Na2Cu2NpTe4 [P-1] was studied in r2SCAN+rVV10, where its theoretical band gap equals 0.46 eV. Within r2SCAN+rVV10 shifted to the HSE06 gap, AuSCl5 [P21/c] is found to have an onset of direct absorption at 1 per μm of 2.94 eV, a theoretical onset above band gap of 0.05 eV, an onset of direct absorption at 10 per μm of 3.08 eV, a direct absorption at 589 nm of 0.00 per μm and an efficiency of an ideal solar cell 0.5 μm thick by direct absorption of 5.2 %. NiTaP2 [P63/mmc] was studied in SevenNet-l3i5 (machine-learned potential), where its bulk modulus equals 188 GPa. Within DFT-r2SCAN, Tl4SrU3O12 [Im-3m] is found to have an energy above hull of 7 meV/atom, a cohesive energy of 5.65 eV/atom, a density of 8.94 g/cm³ and a formation energy with spin-orbit coupling of -2.615 eV/atom. AmS2Cl2 [C2/m] was studied in r2SCAN+rVV10, where its elastic constant (C44) equals 6.1 GPa, its elastic constant (C55) equals 2.6 GPa, its elastic constant (C66) equals 12.7 GPa, its elastic constant (C15) equals 2.1 GPa, its elastic constant (C25) equals 0.5 GPa and its elastic constant (C35) equals -0.2 GPa. Within r2SCAN+U, Ba2Cu3ScO6 [P4/mmm] is found to have an electrons per atom (filled shells, Ba 5p) of 5.9, a band centre from the valence band top (filled shells, Ba 5p) of -11.44 eV, an electrons per atom (filled shells, Cu 3d) of 9.3, a band centre from the valence band top (filled shells, Cu 3d) of -3.47 eV, an electrons per atom (filled shells, Sc 3d) of 1.1 and a band centre from the valence band top (filled shells, Sc 3d) of -3.48 eV. NiZnSb [F-43m] was studied in DFT-r2SCAN, where its unscreened plasma energy of free electrons equals 6.77 eV, its lowest plasmon equals 15.92 eV, its sunlight absorbed by an opaque piece equals 39 %, its daylight through a 10 nm film equals 30 % and its mean interband ε2 from 800 to 2500 nm equals 6.2. Ba2NiRh2 [Immm] was studied in DFT-r2SCAN, where its elastic constant (C11) equals 110 GPa, its elastic constant (C12) equals 70.2 GPa, its elastic constant (C13) equals 28.4 GPa, its elastic constant (C22) equals 114 GPa, its elastic constant (C23) equals 49.7 GPa and its elastic constant (C33) equals 79.8 GPa. the BiGaTeO6 (11-20) surface [P312] (t_film = 5.2 Å) was studied in DFT-r2SCAN, where its theoretical band gap equals 2.71 eV. In the lab, bulk BiGaTeO6 (P312) shows a band gap of 3.49 eV (298 K, UV-vis diffuse reflectance). Na3IrO4 [Cmmm] was studied in DFT-r2SCAN, where its electron effective mass equals 14.00 electron masses. CuZrTe2 [P21/m] was studied in r2SCAN+rVV10, where its theoretical band gap equals 0.00 eV. Zn vacancy in Zn5Se4S [R3m] (site 3a at 0 0 0.2) was studied in DFT-HSE06, where its transition level above valence band (+2/0) equals 0.28 eV, its transition level below conduction band (+2/0) equals 2.17 eV, its transition level above valence band (0/-1) equals 0.57 eV, its transition level below conduction band (0/-1) equals 1.88 eV, its transition level above valence band (-1/-2) equals 0.89 eV and its transition level below conduction band (-1/-2) equals 1.56 eV. Mn3FeN [Pm-3m] was studied in DFT-r2SCAN, where its plasma frequency equals 2.43 eV, its rms Fermi velocity equals 2.82 ×10⁵ m/s and its resistivity times mean free path equals 24.8 ×10⁻¹⁶ Ω m². Within r2SCAN+rVV10 and r2SCAN, Mo2Se3S [P-6m2] is found to have a hole Frohlich coupling of 0.028, a hole polaron binding of 1.0 meV and a hole polaron mass of 0.87 m_e. Within DFT-r2SCAN, Hf2Ni2Si3 [Cmcm] is found to have a states at the Fermi level of 0.36 per eV per atom. GaAlSb2 [R3m] was studied in r2SCAN+rVV10, where its energy above hull equals 3 meV/atom, its cohesive energy equals 3.31 eV/atom, its density equals 4.90 g/cm³ and its formation energy with spin-orbit coupling equals -0.218 eV/atom. Within DFT-r2SCAN, LaCuGa2Al4 [P4/mmm] is found to have a states at the Fermi level of 0.24 per eV per atom. Within HSE06 + SOC, hole transport in Ga3AlO6 [P-1] is found to have a Seebeck coefficient at 300 K (doping 1e+18 per cm³) of 738 μV/K, a Seebeck coefficient at 300 K (doping 1e+19 per cm³) of 539 μV/K, a Seebeck coefficient at 300 K (doping 1e+20 per cm³) of 342 μV/K and a Seebeck coefficient at 300 K (doping 1e+21 per cm³) of 150 μV/K. Ba4Sr5Ca2 [C2/m] was studied in DFT-r2SCAN, where its mean Bader charge (Ba) equals 0.25 e, its mean Bader charge (Sr) equals 0.10 e and its mean Bader charge (Ca) equals -0.75 e. Within r2SCAN+rVV10 with HSE06 band edges, Se vacancy in Zn2TeSe [I-42d] (in the growth that favours it most) (remark: further charges may be stable) is found to have a formation energy with Fermi level at valence band top (charge +2) of 0.38 eV, a formation energy with Fermi level at valence band top (charge +1) of 1.70 eV, a formation energy with Fermi level at valence band top (charge 0) of 2.17 eV, a formation energy with Fermi level at valence band top (charge -1) of 3.91 eV and a formation energy with Fermi level at valence band top (charge -2) of 5.56 eV. Within DFT-r2SCAN, KFeRhS3 [P21/m] is found to have an electrons per atom (filled shells, K 3p) of 6.0, a band centre from the valence band top (filled shells, K 3p) of -14.53 eV, an electrons per atom (filled shells, Fe 3d) of 6.5, a band centre from the valence band top (filled shells, Fe 3d) of -3.46 eV, an electrons per atom (filled shells, Rh 4d) of 7.8 and a band centre from the valence band top (filled shells, Rh 4d) of -3.06 eV. Within DFT-r2SCAN, Y2Sc2CBi2 [I4/mmm] is found to have a states at the Fermi level per eV per atom of its element (Y 4d) of 0.90, a states at the Fermi level per eV per atom of its element (Sc 3d) of 0.70, a states at the Fermi level per eV per atom of its element (C 2p) of 0.060, a states at the Fermi level per eV per atom of its element (Bi 6s) of 0.008 and a states at the Fermi level per eV per atom of its element (Bi 6p) of 0.073. Mg4Pd2InAl [P-6m2] was studied in DFT-r2SCAN, where its field gradient Vzz (In) equals 23.9 ×10²¹ V/m², its field gradient's asymmetry (In) equals 0.00, its quadrupole coupling size (In) equals 446 MHz, its highest NQR line (In) equals 74.4 MHz, its field gradient Vzz (Al) equals 4.52 ×10²¹ V/m² and its field gradient's asymmetry (Al) equals 0.00. Within DFT-r2SCAN, RhCuB [Fdd2] is found to have a density of 8.66 g/cm³, an energy above competing phases of 55 meV/atom, a cohesive energy of 5.41 eV/atom and a states at Fermi level of 0.228 per eV per atom.